Calculated properties

YBiSe$_3$ in P2$_1$/m, lead-for-bismuth substitution, in the growth that favours it most by r2SCAN+rVV10 with HSE06 band edges → formation energy E$_f$ of the defect with charge -1 for a Fermi level at the top of the valence band 1.10 eV
P41212 SiO2(100) on Fd-3m Ge(110) by r2SCAN+rVV10 → shortest interfacial contact distance 1.81 Å
chalcopyrite CdSiAs$_2$ by HISS → calculated electronic band gap 1.97 eV; vs observed: band gap = 1.55 eV (chalcopyrite, 298 K, direct)
Nb$_3$V$_2$W$_2$ in C2/m by r2SCAN → single-crystal elastic constant C44 26.5 GPa, single-crystal elastic constant C55 47.6 GPa, single-crystal elastic constant C66 35.8 GPa, single-crystal elastic constant C15 -15.2 GPa, single-crystal elastic constant C25 -1.6 GPa, single-crystal elastic constant C35 19.4 GPa
YIrC in P4$_2$/mmc by r2SCAN → real permittivity ε′ at 633 nm -1.3, Im(ε) at 633 nm 16
Ti$_2$Pd$_2$Au in Cmcm by r2SCAN → size of the Pd NMR quadrupolar coupling C$_Q$ 72.7 MHz, maximum palladium nuclear quadrupole resonance (NQR) frequency 21.7 MHz
Ti$_6$VRh$_5$ in Cmmm by r2SCAN → single-crystal elastic constant C11 272 GPa, single-crystal elastic constant C12 155 GPa, single-crystal elastic constant C13 171 GPa, single-crystal elastic constant C22 275 GPa, single-crystal elastic constant C23 168 GPa, single-crystal elastic constant C33 249 GPa
Na$_2$LiP$_3$O$_9$·4H$_2$O in P$\bar{1}$ by r2SCAN+rVV10 → average volume per atom 10.3 Å^3/atom; vs observed: volume = 10.72 Å³/atom (diffraction)
PdAgAl$_2$ in P4/mmm by r2SCAN → 4d-projected local density of states at the Fermi level per eV per palladium atom 0.12, 4d-projected local density of states at the Fermi level per eV per silver atom 0.040, 3p-projected local density of states at the Fermi level per eV per aluminum atom 0.22
inverse spinel Zn$_2$SnO$_4$ in Imma, zinc vacancy, site 4c at 0.25 0.25 0.25 by r2SCAN with HSE06 band edges (remark: further charges may be stable) → ZPL of the conduction-band-to-defect transition (initial charge state -1) 1.61 eV, Franck–Condon relaxation energy on electron trapping by the -1 charge state 0.86 eV, average vibrational quantum for electron capture by a centre of charge -1 50 meV, Huang–Rhys factor S (lower bound, electron capture, q = -1) 17.2, classical energy barrier to non-radiative electron capture by the defect in charge state -1 0.16 eV, emission peak energy for radiative electron capture in charge state -1 0.75 eV
CuRhS$_2$ in R$\bar{3}$m, electron transport by r2SCAN+SOC (remark: The undoped crystal's own electrons and holes change the coefficient by 10 μV/K or more up to 10¹⁹ per cm³ at 900 K, and the second set's often at heavier doping and lower temperature too. Those values hang on the gap, and on giving electrons and holes the same relaxation time. r2SCAN usually makes a gap too narrow. HSE06 gives these bands a gap of 1.65 eV) → maximum S²σ/τ at 600 K for abs(S) ≥ 100 μV/K 46 ×10¹⁰ W/(m K² s)
Zn2(BO3)(OH) in P21 by r2SCAN → density-of-states mass of conduction electrons 0.47 m0, N$_c$ at 300 K 8e+18 per cm³, E$_{CB2}$ − E$_{CB1}$ 3.19 eV, effective hole mass 2.5 m0, hole density-of-states effective mass 9.3 m0, N$_v$ at 300 K 7.1e+20 per cm³